We ran r2SCAN meta-GGA on monoclinic Zn4Ir2Sr3 (C2/m) and found that its hyperbolic bandwidth is 0.00 eV and its average imaginary part of the interband relative permittivity (800–2500 nm) is 31.
In experiments on ScGa3 (Pm-3m), the volume is 17.17 Å³/atom (diffraction). We ran HSE06 hybrid DFT on ScGa3 (Fm-3m) and found that its cell volume per atom is 18.6 Å³ per atom.
We ran HSE06 hybrid DFT on trigonal MnLiCs2H6 (P-3m1) and found that its largest atomic spin magnetic moment is 1.756 μ_B.
When Nb5Zn (Cmmm) is calculated with r2SCAN meta-GGA, the formation enthalpy is -0.01 eV per atom.
When monoclinic MoVO5 (Cm) is calculated with r2SCAN+U+rVV10, the band gap pressure coefficient is -15.2 meV/GPa, the computed band gap volume deformation potential is 1.24 eV, the computed volume deformation potential of the minimum direct band gap is 0.86 eV, the logarithmic volume derivative of the magnetic moment is 0.03 and the bulk modulus B is 81.7 GPa.
When rhombohedral Sb4S3 (R-3m) is calculated with HSE06 with spin–orbit coupling, the undoped thermopower at 300 K with ∇T along a is 26 uV/K, the undoped thermopower at 600 K with ∇T along a is 40 uV/K and the undoped thermopower at 900 K with ∇T along a is 39 uV/K.
When monoclinic SnSbBS4 (P2_1) is calculated with r2SCAN with spin–orbit coupling, the intrinsic σ/τ at 900 K is 0.00013 ×10¹⁸ per Ω m s.
We ran r2SCAN meta-GGA on a-SiO2-B2O3-GeO2-Al2O3 (22.5 mol% GeO2, 18.1 mol% B2O3 and 6.9 mol% Al2O3, balance SiO2) (remark: a learned potential made the glass) and found that its εs is 4.353.
When monoclinic Nb9O25P (C2) is calculated with r2SCAN meta-GGA, the average Bader volume per Nb atom is 9.3 Å^3, the average Bader volume per P atom is 2.7 Å^3 and the average Bader volume per O atom is 14.9 Å^3.
When the SiC (110) (zinc blende type)–Sn (100) interface is calculated with r2SCAN+rVV10, the metal–substrate distance is 2.08 Å.
We ran r2SCAN+rVV10 on monoclinic EuCaI4 (P2/m) and found that its cell volume per atom is 42.1 Å³ per atom.
When P4/nmm PbBrF (001) covered by P-3m1 Pr2O2Se (0001) is calculated with r2SCAN+rVV10, the work of separation W_sep is 0.29 J m-2, the shortest interfacial contact distance is 3.18 Å and the potential step due to the interface dipole is -0.06 eV.